Within r2SCAN meta-GGA, tetragonal In5LaRh in P4/mmm is found to have a convex hull distance ΔE_hull of 0.0 meV atom⁻¹, a cohesion energy of 3.63 eV per atom, an electronic density of states at the Fermi level N(EF) of 0.33 per eV per atom, a bare Sommerfeld coefficient of 5.46 mJ/(mol K²) and a density of 8.01 g/cm^3. Experiment gives it a Sommerfeld coefficient of 5.698 mJ/(mol K²) (from the heat capacity).